The ionization energy of iodine is 10.45 eV. Xenon's ionization energy is 12.13 eV. Cesium's ionization energy is 3.89 eV. The ionization energy of the barium atom is 5.21 eV. The ionization energy of the lanthanum atom is 5.58 eV. For cerium, the ionization energy is 5.54 eV. Praseodymium's ionization energy is 5.47 eV. Tables give the ionization energy of neodymium as 5.53 eV. The element promethium has an ionization energy of 5.58 eV. In the gas phase, samarium has an ionization energy of 5.64 eV as a free atom.